DFT results

With rev-vdW-DF2, we obtain for monoclinic RuO4 (No. 15) (pressure: 6 GPa) a theoretical smallest direct gap of 2.129 eV. With PBEsol+D3, we obtain for monoclinic As4Se2S3 (No. 15) a theoretical smallest direct gap of 0.739 eV. Calculations on a (11-20)-oriented surface of hexagonal CsRbY2Se4 (No. 187) (thickness t = 10.4 Å) with HSE06 yield a theoretical smallest direct gap of 2.705 eV. Calculations on tetragonal MgCd2WN4 (No. 121) (at the lattice parameters of MgZn2WN4) with M11 yield a theoretical smallest direct gap of 9.185 eV. With r²SCAN+D3(BJ)-ATM+SOC, we obtain for Cd5Hg3S8 (P3m1) (-1% biaxial strain in the (0001) plane) a theoretical smallest direct gap of 0.635 eV. As measured, unstrained AgGaO2 (Pna21) has a band gap of 2.2 eV (powder). With HSE06, we obtain for delafossite AgGaO2 (No. 166) (strained +4.5% in shear between [1-100] and [11-20]) a theoretical smallest direct gap of 3.420 eV. Calculations on Mg3ZnPb2S4Se2 (P1) (+1.5% biaxial strain in the (001) plane) with TPSSh yield a theoretical smallest direct gap of 2.797 eV. Calculations on tetragonal LaVO4 (No. 141) (+2% uniaxial strain parallel to [100]) with ωB97X yield a theoretical smallest direct gap of 9.593 eV. Calculations on CsAuZnSe2 (Cmme) (+2.25% shear strain between [001] and [100]) with HSE12 yield a theoretical smallest direct gap of 3.140 eV. With TASK, we obtain for triclinic C6H8O4 (No. 1) (pressure: 1 GPa) a theoretical smallest direct gap of 3.999 eV. Calculations on rhombohedral In3Al2AsSb4 (No. 160) with HSE06 yield a theoretical smallest direct gap of 0.267 eV. Calculations on hexagonal BaCaCO3F2 (No. 194) with r²SCAN+D4 yield a theoretical smallest direct gap of 5.700 eV. In experiments on unstrained SnS2 (P-3m1), the smallest direct gap is 2.88 eV (optical measurement). With HSE06+D3(BJ), we obtain for SnS2 (R-3m) (+1.5% biaxial strain in the (10-10) plane) a theoretical smallest direct gap of 2.522 eV. With DSH, we obtain for tetragonal Na3SbSe4 (No. 121) a theoretical smallest direct gap of 3.707 eV. With r2SCAN, we obtain for trigonal BeCd5Te6 (No. 156) (at the lattice parameters of BeZn5Te6) a theoretical smallest direct gap of 1.881 eV. In the lab, SiC (cubic, F-43m) shows a smallest direct gap of 6.0 eV (300 K). With HSE03, we obtain for 4H-SiC (P63mc) a theoretical smallest direct gap of 4.171 eV. With PBEsol+D3(BJ), we obtain for triclinic CH7Ga3O (No. 2) ((010) biaxial strain, ε∥ = -3.6%, ε⊥ = 0) a theoretical smallest direct gap of 2.559 eV. Calculations on rhombohedral AgPO3 (No. 148) with TASK yield a theoretical smallest direct gap of 2.378 eV. With r²SCANh, we obtain for 2H-CrS2 (strained +3.6% in shear between [11-20] and [0001]) a theoretical smallest direct gap of 1.565 eV. With RS-DDH, we obtain for cubic KVCl6 (No. 216) a theoretical smallest direct gap of 2.770 eV. With HSE06, we obtain for cubic La4C3 (No. 220) a theoretical smallest direct gap of 0.897 eV. With PBE0, we obtain for Rb2Cd2SnTe4 (C2/m) a theoretical smallest direct gap of 2.438 eV. Calculations on β-AgAlO2 (strained +1.2% in shear between [001] and [010]) with DD-RSH-CAM yield a theoretical smallest direct gap of 4.283 eV. With HSE06, we obtain for orthorhombic TiSnTe4 (No. 36) a theoretical smallest direct gap of 0.685 eV. Calculations on trigonal MgAl2SnO6 (No. 164) (pressure: 3 GPa) with HSE06+D3 yield a theoretical smallest direct gap of 1.672 eV and a median energy of the optical transitions of 12.86 eV. With HISS, we obtain for CaHgAs (C2/m) (remark: doubtful) a theoretical smallest direct gap of 1.333 eV. With HSEsol, we obtain for CaTa2O6 (P4/mmm) (on the lattice of SrTa2O6) a theoretical smallest direct gap of 4.075 eV. With PBEsol+D3(BJ), we obtain for CsHBrI (Pm) a theoretical smallest direct gap of 3.916 eV. With GW (G0W0@r²SCAN), we obtain for MgZnSSe (Pm) a theoretical smallest direct gap of 3.649 eV. In experiments on BN (hexagonal (layered), P63/mmc), the smallest direct gap is 6.42 eV (film, 300 K, photocurrent excitation spectroscopy). Calculations on BN (Fmm2) (at 0.5 GPa) with evGW0@r²SCAN yield a theoretical smallest direct gap of 6.667 eV. Measurements on unstrained InAgSe2 (chalcopyrite, I-42d) find a band gap of 1.24 eV (300 K). With LAK, we obtain for monoclinic InAgSe2 (No. 10) (at the lattice parameters of YAgSe2) a theoretical smallest direct gap of 0.443 eV. With evGW0@PBEsol, we obtain for rhombohedral B4PAsSb2 (No. 160) a theoretical smallest direct gap of 1.920 eV.